Computed values

r2SCAN meta-GGA gives BeHgCdS3 in No. 44 a formation energy of -0.65 eV atom⁻¹. r2SCAN meta-GGA gives Sc6Ru5Au in No. 71 a formation energy of -0.67 eV atom⁻¹. r2SCAN meta-GGA gives Sr3Ni6As2P4 in No. 71 a formation energy of -0.83 eV atom⁻¹. r2SCAN meta-GGA gives CuCrO2 in No. 166 a formation energy of -1.76 eV atom⁻¹. Experiment gives CuCrO2 (R-3m) a formation enthalpy of -670.8 kJ/mol, or -1.738 eV/atom (delafossite 3R, powder, 298 K, third-law analysis of literature emf data with measured heat capacity). r2SCAN+rVV10 predicts that CsInTe2 in No. 15 has a formation energy of -0.92 eV atom⁻¹. r2SCAN-L predicts that TiMo3S6Te2 in No. 156 (remark: doubtful: it includes the strain energy of another functional's geometry) has a formation energy of -0.84 eV atom⁻¹. MACE-MPA-0 (machine-learned potential) gives YScCu in No. 129 a formation energy of -0.16 eV atom⁻¹. r2SCAN+rVV10 gives TaNb2Mn in Immm a formation energy of 0.01 eV atom⁻¹.